For sodium (Na), the first ionization energy is 5.14 eV.

The first ionization energy of the magnesium (Mg) atom is 7.65 eV.